Task: estimate the r²SCAN with HSE06 band edges result for a native oxygen interstitial in cubic ordered In1.5Ga0.5O3 (space group Ia-3) (in the growth that favours it most).
Answer: ΔE_f(q = +1) with the Fermi energy at the VBM 1.88 eV, ΔE_f(q = 0) with the Fermi energy at the VBM 2.80 eV, ΔE_f(q = -1) with the Fermi energy at the VBM 4.94 eV and ΔE_f(q = -2) with the Fermi energy at the VBM 6.78 eV

Q: What does r2SCAN give for the (110) facet of monoclinic Gd5Ru2 (space group C2/c) (top layer Gd, then Ru)?
A: The WF is 2.9 eV.

Task: estimate the r2SCAN result for LiIrPbH6 (space group F-43m).
Answer: formation enthalpy -0.2 eV per atom

Task: estimate the r²SCAN with HSE06 band edges result for interstitial H in zinc-blende CdS (space group F-43m) (in the growth that favours it most) (remark: further charges may be stable).
Answer: formation energy ΔE_f with the Fermi level at the center of the bandgap 1.21 eV

Task: estimate the r2SCAN result for trigonal BaMgAu2Al2 (space group P-3m1).
Answer: N(E_F) with SOC 0.37 per eV per atom

Task: estimate the HSE06 + spin-orbit coupling result for electrons in AgAsS (space group Pnma).
Answer: maximum PF/τ at room temperature 14 ×10¹⁰ W/(m K² s), maximum PF/τ at 600 K 38 ×10¹⁰ W/(m K² s) and maximum PF/τ at 900 K 59 ×10¹⁰ W/(m K² s)

Task: estimate the PET-OMat-S (machine-learned potential) result for monoclinic Ce3Co2Zn2 (space group C2/m) (at 6 GPa).
Answer: average volume per atom 19 Å³ per atom

Q: What does r2SCAN give for PrLuO3 (space group Pnma)?
A: The electron effective mass along c is 1.2 m₀, the m_e* along a is 1.9 m₀ and the effective electron mass in the b direction is 3.1 m₀.

Q: What does r2SCAN give for tetragonal ZrMnAu4 (space group P4/mmm) (remark: metallic, and in good metals electrons carry most of the heat)?
A: The bulk modulus divided by modulus of rigidity is 3.57, the longitudinal sound velocity is 3.69 km/s, the transverse acoustic velocity is 1.67 km/s, the Debye sound velocity v_D is 1.88 km/s, the θ_Debye is 214 K and the minimum phonon thermal conductivity is 0.57 W m⁻¹ K⁻¹.

Task: estimate the AM05 result for tetragonal SrRhNiBi2 (space group P4/nmm) (remark: doubtful: it includes the strain energy of another functional's geometry).
Answer: formation enthalpy -0.3 eV per atom

Q: What does r2SCAN give for the (110) surface of Sc2NiIn2Sn4 (space group Cmmm) (12.4 Å film)?
A: The calculated bandgap is 0.0 eV.

Q: What does PET-MAD-S 1.6 (machine-learned potential) give for hexagonal ZnTe (space group P6_422) (-0.8% uniaxial strain along [1-100])?
A: The average volume per atom is 26 Å³ per atom.
Measurements on unstrained ZnTe (F-43m) find a volume of 28.22 Å³/atom (diffraction).

Task: estimate the HSE06 + spin-orbit coupling result for hole carriers in orthorhombic inverse perovskite Ca3SiO (space group Pnma).
Answer: Seebeck coefficient (1e+18 cm⁻³ doping, 300 K) 412 μV K⁻¹, Seebeck coefficient (1e+19 cm⁻³ doping, 300 K) 226 μV K⁻¹ and Seebeck coefficient (1e+20 cm⁻³ doping, 300 K) 79 μV K⁻¹

Task: estimate the HSE06 result for monoclinic AgNbTe2 (space group Cm).
Answer: calculated bandgap 0.0 eV

Task: estimate the r2SCAN result for orthorhombic BaAlSi4O3N5 (space group Cmc2_1) (at 300 K).
Answer: lattice thermal conductivity κ_L of an individual 100 nm crystallite along the a axis 3.8 W m⁻¹ K⁻¹, lattice contribution to the thermal conductivity along b within one grain of size 100 nm 1.8 W m⁻¹ K⁻¹ and lattice thermal conductivity along the c axis within a single 100 nm grain 2.6 W m⁻¹ K⁻¹

Task: estimate the r2SCAN result for orthorhombic Ni5In3Ge2 (space group Cmcm).
Answer: plasma energy ħω_p 4.42 eV, square root of the mean-square Fermi velocity 5.31 ×10⁵ m/s, ρ_0 × λ 14.1 ×10⁻¹⁶ Ω m², lowest Drude plasma frequency 3.19 eV, ω_p,max 5.79 eV and resistivity–mean free path product along the best axis 9.21 ×10⁻¹⁶ Ω m²